Computed values

Compound & Symmetry & Theory & Remark & Result & expt. \\
\hline
YTiO3Br & C2/m & DFT-r2SCAN & - & calculated least direct gap 3.33 eV & - \\
TiSc$_2$S$_4$ & C2/m & DFT-HSE06 & - & calculated least direct gap 1.45 eV & - \\
monoclinic wolframite NbScO$_4$ & - & DFT-HSE06 & - & calculated least direct gap 5.16 eV & band gap = 4.8 eV (monoclinic wolframite-type, powder, UV-vis diffuse reflectance) \\
Ta$_2$Sr$_2$O$_7$ & C2/m & DFT-r2SCAN & - & calculated least direct gap 5.24 eV; calculated band gap with spin-orbit coupling 5.03 eV & Ta2Sr2O7 (Cmcm): band gap = 4.6 eV \\
Bi$_2$CdAu$_2$Cs$_2$ & C2/m & HSEsol & - & calculated least direct gap 2.05 eV; calculated band gap with spin-orbit coupling 1.45 eV; density 6.31 g/cm³; energy above competing phases 59 meV/atom & - \\
orthorhombic CrErO$_3$ & - & DFT-HSE06 & 4f levels left out & calculated least direct gap 4.51 eV & optical gap = 3.28 eV (from a Tauc plot for a direct gap, at an unstated temperature, by diffuse reflectance, on a powder) \\
ErK$_2$IO$_6$ & R$\bar{3}$m & DFT-HSE06 & 4f levels left out & calculated least direct gap 4.04 eV; calculated band gap with spin-orbit coupling 4.04 eV; calculated least direct gap with spin-orbit coupling 4.04 eV & - \\
HfLi$_2$Rb$_2$O$_4$ & C2/m & DFT-HSE06 & - & calculated least direct gap 5.56 eV; calculated band gap with spin-orbit coupling 5.38 eV; calculated least direct gap with spin-orbit coupling 5.56 eV & - \\
t-VLaO$_4$ & - & r2SCAN+rVV10 & - & calculated least direct gap 3.46 eV & - \\
PaLaSr$_2$O$_6$ & P2$_1$/c & DFT-HSE06 & - & calculated least direct gap 5.56 eV; calculated band gap with spin-orbit coupling 5.06 eV; calculated least direct gap with spin-orbit coupling 5.20 eV & - \\
PuCuCsSe$_3$ & Cmcm & DFT-HSE06 & - & calculated least direct gap 1.17 eV & - \\
K2CeSi3O9 & P63/m & DFT-HSE06 & - & calculated least direct gap 4.07 eV; calculated band gap with spin-orbit coupling 4.00 eV & - \\
MgLiSbO$_4$ & I$\bar{4}$ & DFT-HSE06 & - & calculated least direct gap 4.43 eV & - \\
Ga2Te5 & I4/m & HSEsol & - & calculated least direct gap 1.50 eV; calculated band gap with spin-orbit coupling 1.40 eV; density 6.01 g/cm³; energy above competing phases -13 meV/atom & density = 5.85 g/cm³ (tetragonal); Ga2Te5 (I4/m): smallest direct gap = 1.36 eV (film, optical absorption corrected for scattering) \\
HgCu$_2$S & I$\bar{4}$2d & DFT-HSE06 & - & calculated least direct gap 1.39 eV; calculated band gap with spin-orbit coupling 1.29 eV; calculated least direct gap with spin-orbit coupling 1.29 eV & - \\
InK$_2$CsBr$_4$ & P2/m & DFT-HSE06 & - & calculated least direct gap 4.05 eV; calculated band gap with spin-orbit coupling 3.90 eV & - \\